We ran DFT-LDA on PtS in P4_2/mmc (-1% uniaxial strain along [100]) and found that its strain energy E_s is 0.833 meV atom⁻¹ and its uniaxial stress (tension positive) is -1.525 GPa.
When BaCa2MgSi2O8 in P-3 is calculated with CAM-B3LYP, the theoretical energy gap is 10.2 eV.
When Cu3AgPt in R3m is calculated with GGA-PBEsol, the formation energy is 0.0 eV per atom.
When Sr4CaZn in P4/mmm (-3.6% biaxial strain in the (001) plane, other dimensions held) is calculated with PET-MAD-S 1.6 (machine-learned potential), the strain energy E_s is 12.26 meV atom⁻¹ and the half-trace of the in-plane stress tensor (compression negative) is -1.308 GPa.
When Sc3MnN4 in Cmmm is calculated with HSE, the theoretical min. direct gap is 1.18 eV.
When AlCuNiZr in F-43m (+1.5% biaxial strain in the (001) plane, other dimensions held) is calculated with r²SCAN (remark: without LO-TO splitting), the highest Γ-point phonon frequency is 273 cm-1.
When FrCuScF6 in Imma is calculated with r²SCAN, the mean atoms-in-molecules (AIM) charge on Fr is 0.96 e, the mean atoms-in-molecules (AIM) charge on Cu is 1.46 e, the mean atoms-in-molecules (AIM) charge on Sc is 2.24 e and the mean atoms-in-molecules (AIM) charge on F is -0.78 e.
We ran r²SCAN on Cu2Pd8Se in Immm and found that its unscreened free-electron (Drude) plasma energy is 3.70 eV, its smallest principal Drude plasma energy ħω_p is 3.45 eV, its −ε_1/ε_2 at 633 nm is 0.34, its α_s (opaque sample) is 35 %, its visible light transmittance of a 10 nm film is 25 % and its hyperbolic window width is 0.00 eV.
We ran HSE on H_i in Be3ZnRbF9 in P-6c2 and found that its (+1/−1) transition level above the valence band is 6.00 eV and its (+1/−1) transition level below the conduction band is 2.81 eV.
We ran PET-OMat-S (machine-learned potential) on MoB-type WB and found that its K_0 is 335 GPa. As measured, WB (I41/amd) has a bulk modulus of 381 GPa (powder, radial X-ray diffraction in a diamond anvil cell to 36 GPa).
When Bi3O10As2 in P-1 is calculated with HSE, the largest magnitude of the magnetisation integrated over one O-centred atomic sphere is 0.33 μB.
When KAg3MnC6N6 in P312 is calculated with r²SCAN, the u_rms of C along c at 298 K is 0.153 Å, the root mean square atomic displacement (C, ⊥ c, 298 K) is 0.200 Å, the u_rms of N along c at 298 K is 0.151 Å and the root mean square atomic displacement (N, ⊥ c, 298 K) is 0.200 Å.
We ran HSE06 + SOC on Bi2Pd4Zr3Sb2 in I-42m and found that its intrinsic Seebeck coefficient along the a axis at 300 K is -224 μV K⁻¹, its intrinsic Seebeck coefficient along the a axis at 600 K is -42 μV K⁻¹, its intrinsic Seebeck coefficient along the a axis at 900 K is -6 μV K⁻¹, its Seebeck coefficient S_c of the undoped material at 300 K is -912 μV K⁻¹, its Seebeck coefficient S_c of the undoped material at 600 K is -540 μV K⁻¹ and its Seebeck coefficient S_c of the undoped material at 900 K is -383 μV K⁻¹.
When holes in the valence band of MgCa2O3 in P-3m1 is calculated with HSE06 + SOC, the peak relaxation-time-normalized power factor at 300 K is 13 ×10¹⁰ W/(m K² s), the peak relaxation-time-normalized power factor at 600 K is 33 ×10¹⁰ W/(m K² s) and the peak relaxation-time-normalized power factor at 900 K is 51 ×10¹⁰ W/(m K² s).
When Mg2YGeN in P4/mmm is calculated with r²SCAN, the reflectance at a wavelength of 450 nm is 46 %, the reflectance at a wavelength of 550 nm is 42 %, the reflectance at a wavelength of 633 nm is 40 % and the reflectance at a wavelength of 650 nm is 40 %.
When AgCo4Zr in F-43m is calculated with r2SCAN + SOC, the m_orb(Zr) for M ∥ a is -0.016 μB and the m_orb(Co) for M ∥ a is 0.085 μB.
When SnCrAsO6 in P4_2nm is calculated with r2SCAN+U, the average volume per atom is 10 A^3/atom.
We ran r2SCAN+rVV10 on Ni (100) [Fm-3m]/CaO (100) [Fm-3m] and found that its shortest interfacial contact distance is 2.14 Å and its interfacial dipole is 3.12 eV.
We ran EAM (force field) on CoMo2 in I4/mcm and found that its min. optical phonon freq. at Γ (imag. as negative) is 148.5 cm-1.
When ScYLi2C2 in F-43m is calculated with r²SCAN, the formation energy is -0.3 eV per atom.
We ran r²SCAN on Nb2N3 in Pnma and found that its average volume per atom is 10 A^3/atom.
When PtCa6As2 in P-62m is calculated with r2SCAN+rVV10, the Drude plasma frequency is 1.57 eV, the √⟨v_F²⟩ is 2.38 ×10⁵ m/s, the resistivity–mean free path product (ρλ) is 58.5 ×10⁻¹⁶ Ω m², the plasma frequency along the direction where it is lowest is 0.78 eV, the ħω_p (max) is 2.48 eV and the ρλ product along the best axis is 27.8 ×10⁻¹⁶ Ω m².
When InAlTi2N in P2/c (2 + 2 superlattice) is calculated with PET-OMat-S (machine-learned potential), the average volume per atom is 16 A^3/atom.
We ran r²SCAN on a (100) film of BaIn3Bi (about 7 Å thick, with Ga for the outermost In) and found that its density of states within about 0.2 eV of the Fermi energy is 0.415 states/eV per atom.